crystal, space group, functional, remark, result, measured
RhAgSe2, R3m, PBEsol, doubtful: the gap is so narrow that the bands may be crossed or inverted, computed electronic band gap 0.1 eV, -
SnNi3, Pmmn, optB88-vdW, doubtful: it includes the strain energy of another functional's geometry, E_form -0.1 eV/atom, SnNi3 (P63/mmc): formation enthalpy = -93.8 kJ/mol